First-principles data

## Tl2RuF6 (C2/m)
DFT-r2SCAN results
average volume per atom: 16.3 A^3/atom

## B2 LuHg
DFT-r2SCAN results
average volume per atom: 23.7 A^3/atom
experiment: volume 23.46 Å³/atom (diffraction)

## orthorhombic Na₂BaWO₅ (#44)
DFT-r2SCAN results
average volume per atom: 14.2 A^3/atom

## AlSb (F-43m), +0.75% uniaxial strain along [111]
optB88-vdW results
average volume per atom: 30.2 A^3/atom
experiment: unstrained AlSb (F-43m): volume 28.86 Å³/atom (diffraction)

## Ba2TiSnO6 (Amm2), +1.6% uniaxial strain along [100]
PET-OMat-S (machine-learned potential) results
average volume per atom: 14.3 A^3/atom

## cubic LiZnP (#216), -1.5% uniaxial strain parallel to [001]
DFT-PBEsol results
average volume per atom: 15.2 A^3/atom
experiment: unstrained LiZnP (F-43m): volume 16.08 Å³/atom (diffraction)

## Ga2BAs2O8(AsO4) (I-4)
DFT-HSE06 results
average volume per atom: 14.6 A^3/atom

## monoclinic Rb₂LiNbO₄ (#4)
DFT-r2SCAN results
average volume per atom: 17.6 A^3/atom

## tetragonal ScTiNbO₆ (#77)
DFT-r2SCAN results
average volume per atom: 11.4 A^3/atom

## wurtzite ZnTe (P63mc)
DFT-PBE results
average volume per atom: 29.3 A^3/atom
experiment: volume 27.59 Å³/atom (diffraction)

## monoclinic Rh₉Sb₁₀ (#12)
DFT-PBE results
average volume per atom: 20.3 A^3/atom

## monoclinic Bi₇Ni₂I₄ (#12)
r²SCAN+rVV10 results
average volume per atom: 34.9 A^3/atom

## orthorhombic SrCo₃O₆ (#20)
r²SCAN+U results
average volume per atom: 11.9 A^3/atom

## TiO2(B) (C2/m)
Buckingham (force field) results
average volume per atom: 11.9 A^3/atom
experiment: TiO2 (P42/mnm): volume 10.41 Å³/atom (diffraction)

## tetragonal Ra₃GeO₅ (#140), spin polarization neglected
DFT-r2SCAN results
average volume per atom: 18.8 A^3/atom

## wurtzite InSb, wurtzite input cell
r²SCAN+rVV10 results
average volume per atom: 34.8 A^3/atom
experiment: InSb (F-43m): volume 34.12 Å³/atom (diffraction)